DFT results

r2SCAN gives the barium rhodium silicide BaRhSi₃ in I4mm a Rh–Si nearest-neighbor distance of 2.42 Å and a Ba–Si nearest-neighbor distance of 3.26 Å.

vdW-DF-C09 gives ordered Rb₃Au₂Br₀.₅Cl₀.₅ in I4/mmm a conduction-band effective mass of 0.29 mₑ.

HSE06 predicts that Li3TaSe2Te2 in Cmm2 has a calculated band-gap energy of 2.8 eV.

the study of a defect (r2SCAN+rVV10, along one configuration coordinate) gives a P substitutional on S in Cd₂S₄Si in I-42m a room-temperature spectral width of the acceptor emission of 0.47 eV and a defect electron-phonon coupling strength (Huang-Rhys S) of 22.9.

r2SCAN+U gives Ag₃As₂FeO₈ in C2/m an As–O nearest-neighbor distance of 1.68 Å, a Fe–O nearest-neighbor distance of 2.02 Å and an Ag–O nearest-neighbor distance of 2.21 Å.

HSE06+SOC gives mobile electrons in AgCaO₉P₃ in P-1 a Seebeck coefficient α for a doping density of 1e+18/cm³ at 900 K of -572 μV/K, a Seebeck coefficient α for a doping density of 1e+19/cm³ at 900 K of -375 μV/K, a Seebeck coefficient α for a doping density of 1e+20/cm³ at 900 K of -187 μV/K and a Seebeck coefficient α for a doping density of 1e+21/cm³ at 900 K of -47 μV/K.

r2SCAN predicts that Ba3Ag3In8 in C2/m has a DOS at the Fermi level of 0.49 per eV per atom.

r2SCAN predicts that the lanthanum manganese iridium silicide LaMnIrSi₂ in I-4m2 has a formation energy from the elements of -0.9 eV atom⁻¹.

r2SCAN gives Ba2YAlO5 in P21/c (at 600 K) a percentage ratio of third-order to harmonic forces under classical thermal sampling of 21, a four-phonon scattering as a percentage of all scattering of heat-carrying phonons of 20 and a percentage of lattice thermal conductivity from wave-like tunnelling of 46.

r2SCAN gives HfTa₅Nb₄ intermetallic in P4/mmm a ⟨V_Bader⟩(Hf) of 16.9 Å3, a ⟨V_Bader⟩(Ta) of 19.7 Å3 and a ⟨V_Bader⟩(Nb) of 17.2 Å3.

r2SCAN gives Al₄CN₃Ti₈ in P-3m1 a volume-normalised absorption cross-section of a small spherical particle in water over 400–700 nm of 14 μm²/μm³ and a volume-normalised absorption cross-section of a small spherical particle in water over 700–1350 nm of 6.3 μm²/μm³.

r2SCAN gives SrCd2P2 in P-3m1 a square root of the per-axis mean-square displacement (MSD) of Sr at 298 K of 0.096 Å, a square root of the per-axis mean-square displacement (MSD) of Cd at 298 K of 0.105 Å and a square root of the per-axis mean-square displacement (MSD) of P at 298 K of 0.090 Å.

r2SCAN gives ZrCuSn2 in P4/nmm a resistivity ρ at 300 K of 29 μΩ·cm.

r2SCAN predicts that CeK₂O₈P₂ in I4₁/amd has a formation energy from the elements of -2.8 eV atom⁻¹.

PBE0 gives Na2Ca3Si3O10 in C2/c a volume per atom of 13 Å³ per atom. Measurements on it find a volume of 13.76 Å³/atom (diffraction).

r2SCAN gives Ba₇Br₂H₁₂ in P-6 a volume per atom of 20 Å³ per atom.

r2SCAN predicts that the (1 0 -1) surface plane of cobalt nickel silicide CoNi₇Si₈ in P-1 (no spin) has a surface energy of 2.0 J/m^2.

r2SCAN+rVV10 predicts that C15H18N4O3 in P21 has a hole effective mass along the b axis of 6.1 mₑ, an effective mass of holes at an angle of 3° to [101] of 9.6 mₑ and an effective mass of holes at an angle of 14° to [10−1] of 25 mₑ.

r2SCAN+rVV10 with HSE06 band edges gives the Sr₂ZnN₂(001) [I4/mmm]/GaAs(100) [F-43m] interface, fit 2 a VBM of the film relative to the substrate of -0.440 eV and a CBM of the film relative to the substrate of -0.125 eV.

r2SCAN+rVV10 predicts that cobalt monosulfide in C2/m (at 300 K) has a frequency below which phonons contribute 50% of κ_L of 58 cm^-1 and a frequency below which phonons contribute 90% of κ_L of 118 cm^-1.

r2SCAN+rVV10 with HSE06 band edges gives the CdBr₂(0001) [P6₃mc] [4H polytype]/CaF₂(111) [Fm-3m] interface a VBM of the film relative to the substrate of 1.56 eV and a CBM of the film relative to the substrate of -4.04 eV.

r2SCAN predicts that MgTaIr₂ intermetallic in Fm-3m (remark: without LO-TO splitting) has a highest phonon wavenumber at q = 0 (without LO–TO splitting) of 321 cm^-1.

r2SCAN with the coupling to phonons predicts that ScZr₂ intermetallic in P6₃/mmc (spin-orbit: if heavy) has a r2SCAN electronic specific heat coefficient γ, including any spin-orbit correction of 19.16 mJ/(mol K²).

SCAN gives the tin hafnium oxide SnHfO₄ in Cc (remark: doubtful) a directionally averaged hole effective mass (harmonic mean) of 4.357 mₑ.

r2SCAN+rVV10 predicts that tin-119 Mössbauer spectra of tin monoarsenide in I4mm has a Sn isomer shift relative to CaSnO₃ or SnO₂ of 2.46 mm/s, a quadrupole splitting ΔE_Q of Sn of 0.30 mm/s, an electric field gradient V_zz at Sn of -3.62 ×10²¹ V/m² and a Sn quadrupolar asymmetry parameter η_Q of 0.00.

MACE-MPA-0 (machine-learned potential) predicts that D019 Fe₃Sn (-2.4% biaxial strain in the (0001) plane) (remark: without LO-TO splitting) has a highest phonon wavenumber at q = 0 (without LO–TO splitting) of 211 cm^-1.

HSE06+SOC gives the bismuth scandium selenide Bi₃ScSe₆ in P2₁/m a Seebeck coefficient S of the undoped material at 300 K of -300 μV/K, a Seebeck coefficient S of the undoped material at 600 K of -184 μV/K and a Seebeck coefficient S of the undoped material at 900 K of -136 μV/K.

r2SCAN+SOC gives holes in silver bismuth tin selenide Ag₃Bi₃SnSe₈ in R-3m (remark: The undoped crystal's own electrons and holes change the coefficient by 10 μV/K or more up to 10¹⁹ per cm³ at 300 K, up to 10²⁰ at 600 K and up to 10²⁰ at 900 K, and the second set's often at heavier doping and lower temperature too. Those values hang on the gap, and on giving electrons and holes the same relaxation time. r2SCAN usually makes a gap too narrow. HSE06 gives these bands a gap of 0.45 eV) a Seebeck coefficient α for a doping density of 1e+18/cm³ at 300 K of 165 μV/K, a Seebeck coefficient α for a doping density of 1e+19/cm³ at 300 K of 265 μV/K, a Seebeck coefficient α for a doping density of 1e+20/cm³ at 300 K of 134 μV/K and a Seebeck coefficient α for a doping density of 1e+21/cm³ at 300 K of 71 μV/K.

r2SCAN predicts that ordered Hf₀.₉₃₇₅Zr₀.₀₆₂₅ in P-6m2 has an interband part of Im ε(ω) at a photon energy of 3 eV of 18 and an interband part of Im ε(ω) at a photon energy of 5 eV of 6.4.

r2SCAN predicts that MnP-type molybdenum monoarsenide (remark: metallic, and in good metals electrons carry most of the heat) has a carrier thermal conductivity at 300 K according to the Wiedemann–Franz law of 13 W m-1 K-1, a bulk-to-shear modulus ratio of 2.07, a speed of sound (longitudinal) of 5.81 km/s, a shear-wave speed c_s of 3.15 km/s, a mean acoustic wave velocity of 3.52 km/s, a θ_Debye of 413 K and a κ_L,min of 1.0 W m-1 K-1.

r2SCAN+rVV10 predicts that C38H30CuN4O4 in P-1 has a magnetization M of 0.0 Bohr magnetons per atom.

r2SCAN+rVV10 predicts that scandium sesquitelluride in Fdd2 has a stiffness matrix element C11 of 87.0 GPa, a stiffness matrix element C12 of 25.6 GPa, a stiffness matrix element C13 of 18.6 GPa, a stiffness matrix element C22 of 71.6 GPa, a stiffness matrix element C23 of 33.4 GPa and a stiffness matrix element C33 of 36.7 GPa.